crystal	symmetry	system	measured	method	remark	result
KBe$_2$(BO$_3$)F$_2$	R32, #155	-	-	r2SCAN	-	constant-volume heat capacity at 50 K 28.8 J/(mol K); constant-volume heat capacity at 100 K 61.2 J/(mol K); constant-volume heat capacity at 200 K 106.2 J/(mol K); constant-volume heat capacity at 298 K 138.6 J/(mol K); constant-volume heat capacity at 600 K 189.9 J/(mol K); constant-volume heat capacity at 1000 K 209.7 J/(mol K)
Mg2CdSe3	Cc	-	-	r2SCAN+rVV10	-	constant-volume heat capacity at 50 K 50.4 J/(mol K); constant-volume heat capacity at 100 K 93.0 J/(mol K); constant-volume heat capacity at 200 K 129.0 J/(mol K); constant-volume heat capacity at 298 K 139.2 J/(mol K); constant-volume heat capacity at 600 K 147.0 J/(mol K); constant-volume heat capacity at 1000 K 148.8 J/(mol K)
Y3Co3Ru	Cmcm	-	-	r2SCAN+DMFT at 600 K with a fixed double counting	-	proportion of states on the magnetic ions at the poorer edge of the DMFT band gap, defined as 0 if the gap is absent or set by a broad band 0.00 %; electronic heat capacity coefficient by DMFT 24.71 mJ/(mol K²)
Ca3Ir4Ge4	I-43m	-	Sommerfeld coefficient 25 mJ/(mol K²) (roughly, at low temperatures, from the heat capacity, on a polycrystal)	r2SCAN with the coupling to phonons	-	γ (r2SCAN) 34.09 mJ/(mol K²)
SrCu2BSe4	I-42m	-	-	r2SCAN	-	E$_{hull}$ 43 meV atom⁻¹; cohesive energy (E$_{coh}$) 3.96 eV per atom; total density of states (TDOS) at E$_F$ 0.52 per eV per atom; γ$_{bare}$ 9.76 mJ/(mol K²); ρ 5.52 g cm⁻³
Mg-Co-Ni-Sn compound MgCoNiSn	F$\bar{4}$3m, #216	-	-	r2SCAN	-	E$_{hull}$ 80 meV atom⁻¹; cohesive energy (E$_{coh}$) 3.71 eV per atom; total density of states (TDOS) at E$_F$ 0.27 per eV per atom; γ$_{bare}$ 2.56 mJ/(mol K²); ρ 7.51 g cm⁻³; E$_{form}$ (SOC) -0.125 eV per atom
vanadium aluminum nitride (V$_3$AlN)	Cmcm, #63	-	-	PBEsol+DMFT	-	Sommerfeld coefficient γ 12.955 mJ/(mol K²)
mercury magnesium sulfide (HgMgS$_2$)	P3m1, #156	-	-	PBEsol	-	lowest q = 0 optical phonon frequency ν$_{opt}$ (minus sign if imaginary) 44.96 cm-1; average linear CTE at 300 K 2.486 ×10⁻⁶ K⁻¹; linear thermal expansivity normal to the c-axis at 300 K 3.094 ×10⁻⁶ K⁻¹; c-axis coefficient of thermal expansion (CTE) at 300 K 1.269 ×10⁻⁶ K⁻¹; mode-averaged Grüneisen parameter at T = 300 K 0.277; constant-pressure heat capacity at 300 K 91.12 J/(mol K)
silver bismuth sulfide (AgBi$_3$S$_5$)	C2/m, #12	-	standard entropy 367.5 J/(mol K) (298 K, EMF)	r2SCAN	-	vibrational contribution to the entropy at 50 K 72.9 J/(mol K); vibrational contribution to the entropy at 100 K 159.3 J/(mol K); vibrational contribution to the entropy at 200 K 286.2 J/(mol K); vibrational contribution to the entropy at 298 K 369.0 J/(mol K); vibrational contribution to the entropy at 600 K 522.0 J/(mol K); vibrational contribution to the entropy at 1000 K 635.4 J/(mol K)
rubidium europium oxide (RbEuO$_2$)	R$\bar{3}$m, #166	-	-	r2SCAN	-	constant-volume heat capacity at 50 K 26.0 J/(mol K); constant-volume heat capacity at 100 K 52.8 J/(mol K); constant-volume heat capacity at 200 K 80.4 J/(mol K); constant-volume heat capacity at 298 K 90.0 J/(mol K); constant-volume heat capacity at 600 K 97.2 J/(mol K); constant-volume heat capacity at 1000 K 98.8 J/(mol K)
SrCaSc2O5	Cmcm	-	-	PET-MAD, harmonic, at constant volume, on a structure that the potential relaxed and DFT didn't	-	harmonic heat capacity at 298 K by a learned potential 180.9 J/(mol K)
Cu$_{10}$Sn$_3$ alloyed with Fe at 6 of 20 Cu positions	-	-	-	r2SCAN	it fails the test of stability	volume change vs. the unreacted elements -8.20 %; formation energy (E$_{form}$) 0.0662 eV/atom; decomposition energy (compound minus competing phases) 0.090 eV/atom
La-Ir-In compound La$_3$Ir$_2$In$_4$	P$\bar{6}$, #174	-	-	r2SCAN	-	E$_{hull}$ 1 meV atom⁻¹; cohesive energy (E$_{coh}$) 4.71 eV per atom; total density of states (TDOS) at E$_F$ 0.54 per eV per atom; γ$_{bare}$ 11.43 mJ/(mol K²); ρ 9.31 g cm⁻³; E$_{form}$ (SOC) -0.741 eV per atom
strontium iron nitride (Sr$_3$FeN$_3$)	P6$_3$/m, #176	-	-	r2SCAN	-	E$_{hull}$ 0.0 meV atom⁻¹; cohesive energy (E$_{coh}$) 4.29 eV per atom; total density of states (TDOS) at E$_F$ 0.03 per eV per atom; γ$_{bare}$ 0.49 mJ/(mol K²); ρ 4.52 g cm⁻³
VW2	I4/mmm	-	-	PBEsol+DMFT	-	Sommerfeld coefficient γ 3.258 mJ/(mol K²)
infinite-layer BaCuO$_2$	-	-	-	PBEsol+DMFT	-	Sommerfeld coefficient γ 1.984 mJ/(mol K²)
calcium silver phosphide (Ca$_6$Ag$_{16}$P)	Im$\bar{3}$m, #229	-	-	r2SCAN	-	E$_{hull}$ 0.0 meV atom⁻¹; cohesive energy (E$_{coh}$) 3.02 eV per atom; total density of states (TDOS) at E$_F$ 0.39 per eV per atom; γ$_{bare}$ 21.2 mJ/(mol K²); ρ 6.73 g cm⁻³
Mn-Co-Ni compound Mn$_2$CoNi	P4/mmm, #123	-	-	r2SCAN	-	E$_{hull}$ 23 meV atom⁻¹; cohesive energy (E$_{coh}$) 4.20 eV per atom; total density of states (TDOS) at E$_F$ 0.48 per eV per atom; γ$_{bare}$ 4.56 mJ/(mol K²); ρ 7.89 g cm⁻³
cobalt aluminum silicide (Co$_2$Al$_2$Si)	P$\bar{3}$m1, #164	-	-	PBEsol+DMFT	-	Sommerfeld coefficient γ 8.925 mJ/(mol K²)
K-Yb-Mg-Bi compound K$_2$YbMgBi$_2$	P$\bar{4}$m2, #115	-	-	r2SCAN+rVV10	-	vibrational contribution to the entropy at 50 K 56.4 J/(mol K); vibrational contribution to the entropy at 100 K 130.2 J/(mol K); vibrational contribution to the entropy at 200 K 223.8 J/(mol K); vibrational contribution to the entropy at 298 K 281.4 J/(mol K); vibrational contribution to the entropy at 600 K 385.2 J/(mol K); vibrational contribution to the entropy at 1000 K 461.4 J/(mol K)
GeSb$_2$Se$_4$	R3m, #160	-	-	r2SCAN+rVV10	-	constant-volume heat capacity at 50 K 85.4 J/(mol K); constant-volume heat capacity at 100 K 139.3 J/(mol K); constant-volume heat capacity at 200 K 164.5 J/(mol K); constant-volume heat capacity at 298 K 170.1 J/(mol K); constant-volume heat capacity at 600 K 173.6 J/(mol K); constant-volume heat capacity at 1000 K 174.3 J/(mol K)
Hf-Ru-Cu compound Hf$_3$RuCu$_2$	P4/mmm, #123	-	-	r2SCAN	-	E$_{hull}$ 62 meV atom⁻¹; cohesive energy (E$_{coh}$) 5.87 eV per atom; total density of states (TDOS) at E$_F$ 0.60 per eV per atom; γ$_{bare}$ 8.52 mJ/(mol K²); ρ 12.59 g cm⁻³; E$_{form}$ (SOC) -0.350 eV per atom
ScRhIn2	I4/mmm	-	-	r2SCAN	-	E$_{hull}$ 44 meV atom⁻¹; cohesive energy (E$_{coh}$) 4.20 eV per atom; total density of states (TDOS) at E$_F$ 0.45 per eV per atom; γ$_{bare}$ 4.28 mJ/(mol K²); ρ 7.96 g cm⁻³
lead magnesium oxide (PbMgO$_3$)	R3c, #161	-	-	r2SCAN	-	constant-volume heat capacity at 50 K 13.5 J/(mol K); constant-volume heat capacity at 100 K 36.5 J/(mol K); constant-volume heat capacity at 200 K 77.5 J/(mol K); constant-volume heat capacity at 298 K 98.0 J/(mol K); constant-volume heat capacity at 600 K 117.0 J/(mol K); constant-volume heat capacity at 1000 K 122.0 J/(mol K)
Mo-Ni-Pt compound MoNi$_{14}$Pt	Amm2, #38	-	-	r2SCAN	-	E$_{hull}$ 82 meV atom⁻¹; cohesive energy (E$_{coh}$) 4.74 eV per atom; total density of states (TDOS) at E$_F$ 1.05 per eV per atom; γ$_{bare}$ 39.7 mJ/(mol K²); ρ 10.26 g cm⁻³; E$_{form}$ (SOC) 0.033 eV per atom
Ca-Rh-In compound CaRh$_2$In	R$\bar{3}$m, #166	-	-	PBEsol+DMFT	-	Sommerfeld coefficient γ 9.072 mJ/(mol K²)
Sr-Ca-Au-Zn compound SrCaAuZn	Amm2, #38	-	-	r2SCAN	-	E$_{hull}$ 33 meV atom⁻¹; cohesive energy (E$_{coh}$) 2.73 eV per atom; total density of states (TDOS) at E$_F$ 0.61 per eV per atom; γ$_{bare}$ 5.72 mJ/(mol K²); ρ 5.78 g cm⁻³; E$_{form}$ (SOC) -0.545 eV per atom
Ru-Nb-Sn compound Ru$_2$NbSn	I4/mmm, #139	-	-	r2SCAN	-	E$_{hull}$ 44 meV atom⁻¹; total density of states (TDOS) at E$_F$ 0.49 per eV per atom; γ$_{bare}$ 4.64 mJ/(mol K²); ρ 10.66 g cm⁻³; E$_{form}$ (SOC) -0.289 eV per atom
nickel gallium antimonide (Ni$_5$Ga$_2$Sb)	I4/mmm, #139	-	-	PBEsol+DMFT	-	Sommerfeld coefficient γ 14.928 mJ/(mol K²)
hafnium cobalt silicide (Hf$_4$Co$_7$Si$_6$)	Im$\bar{3}$m, #229	-	-	r2SCAN	-	E$_{hull}$ 0.0 meV atom⁻¹; cohesive energy (E$_{coh}$) 5.80 eV per atom; total density of states (TDOS) at E$_F$ 0.35 per eV per atom; γ$_{bare}$ 14.1 mJ/(mol K²); ρ 9.63 g cm⁻³; E$_{form}$ (SOC) -0.714 eV per atom
SrPd2SnP	P4/nmm	-	-	r2SCAN	-	E$_{hull}$ 57 meV atom⁻¹; cohesive energy (E$_{coh}$) 4.14 eV per atom; total density of states (TDOS) at E$_F$ 0.47 per eV per atom; γ$_{bare}$ 5.55 mJ/(mol K²); ρ 7.39 g cm⁻³; E$_{form}$ (SOC) -0.812 eV per atom
Sc7In24SbS48	R3	element: Sb	-	a learned potential, harmonic, at constant volume, without any electrons' part, on a structure that the potential relaxed and DFT didn't	-	harmonic heat capacity at 298 K by a learned potential 1816 J/(mol K)